- Sc2PtP in Amm2: r2SCAN mean imaginary part of the interband dielectric function from 800 to 2500 nm 16
- Ga<sub>2</sub>TeSe<sub>4</sub> in I4/m: r2SCAN+SOC Seebeck coefficient α at 900 K without doping -446 uV/K
- amorphous Sb<sub>48</sub>Ge<sub>12</sub>Te<sub>40</sub>: r2SCAN+rVV10 (remark: a learned potential made the glass) specific heat capacity in the harmonic approximation at 100 K 0.174 J g⁻¹ K⁻¹, specific heat capacity in the harmonic approximation at 150 K 0.192 J g⁻¹ K⁻¹, specific heat capacity in the harmonic approximation at 200 K 0.200 J g⁻¹ K⁻¹, specific heat capacity in the harmonic approximation at 250 K 0.204 J g⁻¹ K⁻¹, specific heat capacity in the harmonic approximation at 300 K 0.206 J g⁻¹ K⁻¹, specific heat capacity in the harmonic approximation at 400 K 0.208 J g⁻¹ K⁻¹
- UCe2Rb2S6 in No. 12: r2SCAN+rVV10 shifted to the HSE06 gap calculated excess of the optical onset over the energy gap 0.03 eV, α<sub>dir</sub>(589 nm) 0.00 per μm, limiting efficiency of a 0.5-micrometre-thick solar cell based on the direct absorption spectrum 4.0 %
- intermetallic SrNb<sub>6</sub>Sn<sub>6</sub> in P6/mmm: r2SCAN n(Nb 4d) per atom summed over filled states 4.3, centre of gravity of the occupied Nb 4d states with respect to the Fermi energy -1.81 eV, n(Sn 5s) per atom summed over filled states 1.4, centre of gravity of the occupied Sn 5s states with respect to the Fermi energy -7.48 eV, n(Sn 5p) per atom summed over filled states 2.8, centre of gravity of the occupied Sn 5p states with respect to the Fermi energy -2.46 eV
- lithium molybdenum nitride Li<sub>6</sub>MoN<sub>4</sub> in P4<sub>2</sub>/nmc, at 600 K: r2SCAN lattice thermal conductivity κ<sub>L</sub> 4.8 W/m·K, isotopically pure κ<sub>ph</sub> 4.9 W/m·K, lattice thermal conductivity including grain-boundary scattering (100 nm grains) 3.9 W/m·K, lattice heat diffusivity 1.3 mm²/s, isochoric heat capacity per unit volume 3.83 MJ/(m³ K), heat-capacity-weighted anharmonic linewidth (% of frequency) 3.8
- intermetallic SrMg<sub>11</sub>Au in C2/m: r2SCAN unscreened free-carrier plasma energy ħω_p 4.85 eV, minimum Drude plasma frequency over polarization directions 4.63 eV, ħω of the lowest plasmon 10.39 eV, plasmonic FOM (−Re ε/Im ε) at 633 nm 1.4, total solar absorptance of an opaque surface 19 %, T<sub>lum</sub> (film thickness 10 nm) 25 %
- cesium aluminum chromium oxide CsAlCr<sub>2</sub>O<sub>8</sub> in C2/m: r2SCAN shifted to the HSE06 gap direct optical absorption onset E<sub>onset</sub> at 1 μm⁻¹ 3.87 eV, calculated excess of the optical onset over the energy gap 0.15 eV, direct optical absorption onset E<sub>onset</sub> at 10 μm⁻¹ 3.94 eV, α<sub>dir</sub>(589 nm) 0.00 per μm, limiting efficiency of a 0.5-micrometre-thick solar cell based on the direct absorption spectrum 0.2 %
- OsTl<sub>3</sub>Br<sub>2</sub>Cl<sub>6</sub> in C2/m: HSE06 calculated E<sub>g</sub>^dir 0.76 eV
- intermetallic MnAu<sub>4</sub> in I4/m: r2SCAN+SOC spin magnetization μ₀M 0.59 T; vs measured: saturation moment per atom 0.82 μB (tetragonal Ni4Mo-type, 4 K, SQUID magnetometry)
- AgCuHgSiS4 in I-4: PBEsol formation energy per atom -0.40 eV/atom
- barium magnesium silicide BaMgSi in Pnma: r2SCAN Si rms displacement from equilibrium along a, ⟨u_a²⟩^(1/2), at 298 K 0.099 Å, square root of the b-axis mean-square displacement of Si at 298 K 0.097 Å, 298 K rms displacement ⟨u_c²⟩^(1/2) of silicon atoms 0.119 Å
- RbLiHgF6 in P312: HSE06 (remark: without LO-TO splitting) maximum zone-center phonon frequency (no LO-TO splitting) 467 cm^-1
- amorphous 41.8Al<sub>2</sub>O<sub>3</sub>-58.2SiO<sub>2</sub> (mol%): r2SCAN+rVV10 (remark: a learned potential made the glass) specific heat capacity in the harmonic approximation at 500 K 0.995 J g⁻¹ K⁻¹, specific heat capacity in the harmonic approximation at 600 K 1.06 J g⁻¹ K⁻¹
- intermetallic Ba<sub>5</sub>SrPt<sub>4</sub> in C2/m: r2SCAN calculated E<sub>gap</sub> with SO coupling 0.00 eV
- AgGeSiP3 in Cm, Sr on Ag's site, in the growth that favours it most: r2SCAN with HSE06 band edges (remark: further charges may be stable) defect formation energy ΔH<sub>D</sub>,q (q = +1, E<sub>F</sub> = E<sub>V</sub>) 2.52 eV, defect formation energy ΔH<sub>D</sub>,q (q = -1, E<sub>F</sub> = E<sub>V</sub>) 2.71 eV